We ran r2SCAN with HSE06 band edges on N on O's site in ilmenite-type ZnTiO3 (space group R-3) (remark: further charges may be stable) and found that its PL FWHM (300 K, electron capture, initial charge 0) is 0.65 eV.
We ran DFT (r2SCAN) on Pt (space group Fm-3m) (at 300 K) and found that its 100 × F_cubic/F_harmonic at classical thermal displacements is 16, its percentage contribution of four-phonon processes to the scattering of heat-carrying phonons is 9 and its percentage of lattice thermal conductivity from wave-like tunnelling is 0.00.
When crystalline HfMoC2 in contact with a-HfO2, with 4.5 interfacial O atoms per nm² is calculated with DFT (r2SCAN) (remark: a learned potential made the glass), the vacuum work function of the separated metal slab is 5.099 eV.
When intermetallic ScTi5In2 (space group Amm2, No. 38) is calculated with DFT (r2SCAN), the computed band gap is 0.00 eV.
When CaAuAl4 (space group Cmcm) is calculated with DFT (r2SCAN), the density of electronic states at εF is 0.24 per eV per atom.
We ran phonons at Γ and the response to a field (r2SCAN+rVV10) on Mg2Ga2Te2S3 (space group P-3m1) (temperature: 600, bands: hse06, carriers: holes, doping: 19) and found that its DC dielectric constant specified in the AMSET settings is 12.2 and its effective polar phonon energy is 34 meV.
We ran PBEsol + spin-orbit coupling on Ca2IrSi (space group R3m) and found that its electron–phonon coupling constant λ is 0.60, its percentage of the electron-phonon coupling constant λ from the three lowest branches is 67 %, its superconducting transition temperature is 1.6 K, its superconducting critical temperature Tc (anisotropic calculation) is 2.5 K, its superconducting transition temperature from the McMillan formula is 1.9 K and its Allen-Dynes superconducting critical temperature is 2.0 K.
As measured, ZrGeO4 (I41/a) has a volume of 10.41 Å³/atom (diffraction). We ran hybrid DFT (HSE06) on ZrGeO4 (space group I41/amd) and found that its volume is 11.7 Å³ per atom.
When MgCuSTe (space group P4/mmm, No. 123) is calculated with rVV10+SOC, the D(E) averaged from about 0.2 eV below to about 0.2 eV above EF is 0.428 states/eV per atom.
In experiments on Y2Cl3 (C2/m), the optical gap is 1.14 eV (at room temperature, from optical reflectance, on a pressed powder). We ran hybrid DFT (HSE06) on yttrium sesquichloride (Y2Cl3) (space group C2/m, No. 12) and found that its computed minimum direct band gap is 1.32 eV and its computed E_gap with SO coupling is 1.22 eV.
We ran DFT (r2SCAN) on PtSbSe (space group P213, No. 198) and found that its ΔHf is -0.47 eV/atom.
We ran DFT (r2SCAN) on barium lanthanum tin oxide (Ba4LaSn3O12) (space group Im-3m, No. 229) and found that its interband contribution to ε2 at 3 eV is 0.04 and its interband contribution to ε2 at 5 eV is 1.0.
In the lab, Cs4PbBr6 (R-3c) shows a bulk modulus of 10.5 GPa (single crystal, high-pressure single-crystal XRD). We ran r2SCAN+rVV10 on zero-dimensional perovskite Cs4PbBr6 (space group R-3c) and found that its band gap pressure coefficient is -66.0 meV/GPa, its computed band-gap deformation potential dE_g/d ln V is 0.94 eV, its computed slope of the minimum direct gap vs. ln(V/V0) is 0.94 eV and its bulk modulus is 14.3 GPa.
We ran DFT (r2SCAN) on Mg2In6Ga (space group C2/m) and found that its reflectivity (450 nm) is 90 %, its reflectivity (550 nm) is 90 %, its reflectivity (633 nm) is 90 % and its reflectivity (650 nm) is 90 %.
We ran DFT (r2SCAN) on a-Fe-Co-B (34 at.% Co and 24 at.% B, balance Fe) (remark: a learned potential made the glass) and found that its harmonic lattice specific heat CV at 500 K is 0.507 J/(g K) and its harmonic lattice specific heat CV at 600 K is 0.517 J/(g K).
We ran DFT (r2SCAN) on cubic potassium hexafluoroaluminate and found that its incompressibility is 46 GPa.
We ran hybrid DFT (HSE06) on intermetallic LaYPd2Ga2 (space group P-3m1, No. 164) (remark: doubtful: it includes the strain energy of another functional's geometry) and found that its ΔHf is -0.97 eV/atom.
When BaNiZnH6 (space group P-6m2) is calculated with hybrid DFT (HSE06), the ΔHf is -0.22 eV/atom.
When iron gallium silicide (Fe3GaSi2) (space group P6/mmm, No. 191) is calculated with DFT (PBEsol), the transverse wave speed cT in a polycrystalline solid is 4.098 km/s and the Debye temperature derived from elastic moduli is 575.5 K.
We ran hybrid DFT (HSE06) on Cd2Sn5S7 (space group R3m) and found that its computed minimum direct band gap is 0.828 eV.
We ran DFT (r2SCAN) on scandium chromium iridium antimonide (ScCrIr2Sb2) (space group Pmn21, No. 31) and found that its Sb 5s PDOS per atom integrated over occupied states is 1.6, its normalized first moment of the occupied Sb 5s projected density of states about EF is -10.11 eV, its Sb 5p PDOS per atom integrated over occupied states is 3.5 and its normalized first moment of the occupied Sb 5p projected density of states about EF is -3.79 eV.
We ran r2SCAN+U on double perovskite Y2CoRuO6 and found that its Y 4d PDOS per atom integrated over occupied states is 1.2, its centre of gravity of the occupied Y 4d states with respect to the top of the valence band is -4.64 eV, its Co 3d PDOS per atom integrated over occupied states is 7.2, its centre of gravity of the occupied Co 3d states with respect to the top of the valence band is -3.69 eV, its Ru 4d PDOS per atom integrated over occupied states is 5.9 and its centre of gravity of the occupied Ru 4d states with respect to the top of the valence band is -3.88 eV.
We ran DFT (r2SCAN) on yttrium tungsten nitride (YWN3) (space group Ama2, No. 40) and found that its Kurtz–Perry effective second-harmonic generation coefficient dKP is 11.3 pm/V, its maximum SHG coefficient d for parallel pump and harmonic polarizations is 17.1 pm/V and its Miller δ is 0.060 pm/V.
We ran r2SCAN+U on cobaltomenite (CoSeO3·2H2O) and found that its splitting between the top valence band and the next same-spin band is 0.00 eV.
When intermetallic FeRh11Bi36 (space group P-3, No. 147) is calculated with r2SCAN+rVV10, the ΔHf is -0.14 eV/atom.
When Rb2(OH)I (space group P4mm, No. 99) is calculated with hybrid DFT (HSE06), the computed band gap is 4.44 eV.
We ran hybrid DFT (HSE06) on barium lanthanum gold oxide (Ba2LaAuO6) (space group Fm-3m, No. 225) and found that its computed minimum direct band gap is 3.54 eV, its computed E_gap with SO coupling is 3.46 eV and its computed direct band gap with SOC is 3.48 eV.
When intermetallic Hf3Co2Pd (space group P4/mmm, No. 123) is calculated with DFT (r2SCAN), the modulus of rigidity is 61.7 GPa, the Young's modulus (Y) is 163 GPa, the lateral contraction ratio ν is 0.32, the density is 12.6 g/cm^3, the bulk modulus is 152 GPa and the universal anisotropy is 0.07.
When FeRhPt6 (space group P4/mmm) is calculated with DFT (r2SCAN), the DOS at EF with SOC is 1.09 per eV per atom and the cohesive energy including spin-orbit coupling is 5.23 eV/atom.
In experiments on unstrained Cu2ZnSnS4 (I-4), the highest zone-centre phonon is 352 cm⁻¹ (single crystal, polarised Raman scattering). When CZTS (Cu2ZnSnS4) (space group I-4, No. 82) (+2.4% biaxial strain in the (001) plane) is calculated with DFT (PBEsol) (remark: without LO-TO splitting), the ω_max(Γ) is 328 cm⁻¹.
When P-4m2 AlInAs2(100) [zincblende (110)] on P21/m TiS3(001) is calculated with r2SCAN+rVV10 with HSE06 band edges, the valence band offset (AlInAs2 relative to TiS3) is -0.54 eV and the conduction band offset (AlInAs2 relative to TiS3) is -0.23 eV.
Measurements on CoP (Pnma) find a = 5.6 Å (oP8, on the paper's own axes) and a density of 6.24 g/cm³ (MnP type). When CoP (space group Pnma) is calculated with DFT (r2SCAN), the a is 5.023 Å, the b is 3.252 Å, the cell length c is 5.505 Å, the density is 6.641 g/cm^3 and the mean NN distance is 2.178 Å.